compound & symmetry & case & functional & remark & result & experiment \\
\hline
monoclinic AgZnPO4 (silver zinc phosphate) & P2_1/c, no. 14 & Li_Zn defect & r2SCAN with HSE06 band edges & further charges may be stable & unpaired electrons (charge 0) 1; unpaired electrons (charge -1) 0.00 & - \\
cubic LiTaO3 (lithium tantalate) & P2_13, no. 198 & - & r2SCAN meta-GGA & - & energy above hull 48 meV/atom; cohesive energy 6.51 eV/atom; density 7.34 g/cm³; formation energy with spin-orbit coupling -2.895 eV/atom & LiTaO3 (R3c): density = 7450 kg/m³ (single crystal, trigonal 3m); LiTaO3 (rhombohedral, R3c): formation enthalpy = -1416 kJ/mol, or -2.935 eV/atom (powder, 298 K, oxide melt solution calorimetry with thermochemical cycle) \\